Computed values

PBEsol+DMFT at 600 K with a fixed double counting, paramagnetic gives monoclinic Hf<sub>5</sub>TaC<sub>6</sub> (C2/m) a theoretical paramagnetic-phase band gap from dynamical mean-field theory of 0.0 eV, a DMFT mass enhancement of 1.01, a γ per formula unit (DMFT) of 5.0 mJ/(mol K²), a largest equal-time local moment along one axis in DMFT of 1.60 Bohr magnetons and a largest long-lived local moment along one axis in paramagnetic DMFT of 0.03 Bohr magnetons. r²SCAN+rVV10 gives CdGaSbS (Pmn21) a shallow-acceptor binding energy (hydrogenic effective-mass model) of 45.7 meV, an acceptor Bohr radius of 11.4 Å, a hydrogenic donor binding energy of 7.6 meV, a hydrogenic donor radius of 76.4 Å and a static permittivity ε<sub>s</sub> in the screened Coulomb potential of a point charge of 12.4. r²SCAN+rVV10 with HSE06 band edges predicts that the α-Pt<sub>2</sub>Si(101)/tetragonal LuPO<sub>4</sub>(100) interface (remark: this method failed a lab check: a barrier's change between two metals on one substrate) has an electron Schottky barrier of 3.96 eV and a hole Schottky barrier of 4.33 eV. HSE06 gives orthorhombic Cs<sub>2</sub>O<sub>2</sub> (Immm) a theoretical energy gap of 3.14 eV. RPA+ on HSE06's orbitals predicts that Fe<sub>i</sub> migration in orthorhombic Si<sub>2</sub>N<sub>2</sub>O (net charge 0, unpaired electrons: 2) (remark: this method missed its lab check) has a migration barrier along [0 0 1] of 0.48 eV. HSE06 gives orthorhombic Ca<sub>2</sub>Ti<sub>2</sub>S<sub>3</sub>O<sub>3</sub> (Fmm2) an average electron effective mass of 0.50 m0. the RPA on the volume (on r²SCAN's orbitals) predicts that LiCdCl3 (P21/m) has a V<sub>RPA</sub> of 23.07 A^3/atom. r²SCAN with hybrid band edges gives amorphous Si0.9Hf0.1O2 on 3C-SiC (remark: a learned potential made the glass; this method failed its lab check) a conduction band offset (barrier for electrons) of 3.286 eV and a valence band offset (barrier for holes) of 3.625 eV. r2SCAN predicts that tetragonal Ti<sub>3</sub>Ni<sub>4</sub>Sb<sub>4</sub> (I-42m) has an average Bader charge of Ti of 1.41 e, an average Bader charge of Ni of -0.75 e and an average Bader charge of Sb of -0.30 e. Experiment gives C5H5CuN6O (P21/c) a volume of 10.86 Å³/atom (298 K, diffraction). r²SCAN+rVV10 predicts that monoclinic C<sub>5</sub>H<sub>5</sub>CuN<sub>6</sub>O (P2<sub>1</sub>/c) has an atomic volume of 10.0 A^3/atom. r2SCAN gives orthorhombic Ni<sub>2</sub>ZrSi (Cmcm) a 450 nm reflectance of 51 %, a 550 nm reflectance of 54 %, a 633 nm reflectance of 56 % and a 650 nm reflectance of 56 %. r²SCAN+rVV10 gives tetragonal Bi<sub>2</sub>Nb<sub>5</sub>O<sub>4</sub> (I4/mmm) a crystallographic density D<sub>x</sub> of 8.07 g/cm³, a formation energy with respect to competing phases of 113 meV/atom, a cohesive energy of 6.12 eV per atom and an electronic density of states at the Fermi level N(E<sub>F</sub>) of 0.33 per eV per atom. PBEsol on HSE06 bands + spin-orbit coupling predicts that electrons as charge carriers in orthorhombic GeS has a highest phonon energy ħω_max of 41 meV. r²SCAN+rVV10 predicts that rhombohedral Hf<sub>2</sub>VS<sub>3</sub>Se<sub>3</sub> (R3) has a theoretical energy gap of 0.00 eV. r²SCAN+rVV10 gives B2 NiMn (uniaxial strain ε = +1.5% along [111]) a D(E) averaged from about 0.2 eV below to about 0.2 eV above E<sub>F</sub> of 0.535 states/eV per atom, a mean Fermi velocity ⟨v<sub>F</sub>⟩ of 4.156 10⁵ m/s, a spin polarisation near the Fermi level of -39.97 %, a largest local spin magnetic moment μ<sub>spin</sub> of 3.867 Bohr magnetons, a strain energy E<sub>s</sub> of 2.486 meV/atom and a σ (uniaxial, tension positive) of 4.404 GPa. r2SCAN gives cubic Y<sub>3</sub>Sb<sub>5</sub>O<sub>12</sub> (I-43m) (T = 300 K) a median group velocity of heat-carrying phonons of 2.5 km s⁻¹. r²SCAN+rVV10 gives monoclinic Cs<sub>2</sub>PbS<sub>2</sub> (P2<sub>1</sub>/c) a ΔH<sub>f</sub> of -1.08 eV per atom. HSE06 predicts that triclinic C<sub>12</sub>H<sub>14</sub>O<sub>5</sub>S (P-1) has a theoretical smallest direct gap of 6.06 eV and a theoretical electronic band gap E<sub>g</sub> with SOC included of 5.99 eV. r2SCAN predicts that orthorhombic Ti<sub>2</sub>O (Pnnm) has an average Bader charge of Ti of 0.73 e and an average Bader charge of O of -1.46 e. r²SCAN with HSE06's shift predicts that a-In–Ge–S (10 at.% In, 5 at.% Ge and 85 at.% S) (remark: a learned potential made the glass) has a refractive index (1550 nm) of 2.184. r²SCAN+rVV10 with HSE06 band edges gives a V<sub>K</sub> center in antifluorite K<sub>2</sub>Te (at the allowed chemical potentials that minimize its formation energy) (remark: further charges may be stable) a ΔE<sub>f</sub>(q = 0) with the Fermi energy at the VBM of 1.19 eV and a ΔE<sub>f</sub>(q = -1) with the Fermi energy at the VBM of 2.36 eV. r2SCAN predicts that CuGeO3 (R-3) (at 600 K) has an intragranular κ<sub>lat</sub> along the a axis (grain size 100 nm) of 1.4 W/mK, a κ<sub>L</sub> along b in a single 100 nm grain of 1.4 W/mK and an intragranular κ<sub>lat</sub> along the c axis (grain size 100 nm) of 1.6 W/mK. r2SCAN gives cubic TiFePtGa (F-43m) an unscreened plasma frequency of 3.18 eV, a square root of the mean-square Fermi velocity of 4.15 ×10⁵ m/s and a ρ<sub>0</sub> × λ of 20.6 ×10⁻¹⁶ Ω m². As measured, Cs2Sb (Pnma) has a = 15.985, b = 6.319, c = 10.995 Å (diffraction, on the paper's own axes). HSEsol predicts that orthorhombic Cs<sub>2</sub>Sb (Pnma) has a lattice parameter a of 16.124 Å, a unit-cell parameter b of 6.340 Å and a c lattice constant of 11.005 Å. HSE06 predicts that monoclinic PrSc<sub>11</sub>Al<sub>12</sub>N<sub>24</sub> (Pm) has an atomic volume of 12.4 A^3/atom. HISS gives monoclinic C<sub>2</sub>N<sub>2</sub>O<sub>6</sub>S<sub>2</sub> (C2/c) (at 4.5 GPa) a theoretical energy gap of 5.98 eV. As measured, PtSn (P63/mmc) has a volume of 19.81 Å³/atom (diffraction). OFR2 predicts that NiAs-type PtSn (P63/mmc) has an atomic volume of 20.0 A^3/atom. HSE06 with r²SCAN's spin-orbit shift gives WTeSe on PtSe2 a theoretical E<sub>g</sub>(PtSe<sub>2</sub>) of 1.741 eV and a theoretical E<sub>g</sub>(WTeSe) of 1.493 eV. HSEsol, of the electrons alone, at long wavelengths gives tetragonal ZnBeO<sub>2</sub> (I-42d) a linear birefringence of 0.018 and an optical index n of 1.851. PET-OMat-S (machine-learned potential) predicts that Ta2NbN3 (Amm2) has a K<sub>0</sub> of 335 GPa. In experiments on TaCo3 (Pm-3m), the density is 12.25 g/cm³ (α, Cu3Au type, X-ray density, metastable phase, X-ray diffraction). r2SCAN predicts that L12 TaCo3 (Pm-3m) has a crystallographic density D<sub>x</sub> of 12.54 g/cm³ and an electronic density of states at the Fermi level N(E<sub>F</sub>) of 0.67 per eV per atom. HSE06 predicts that FrLi5(BO3)2 (C2/c) has a theoretical smallest direct gap of 4.85 eV, a theoretical electronic band gap E<sub>g</sub> with SOC included of 4.85 eV and a theoretical minimum direct band gap with spin-orbit coupling of 4.85 eV.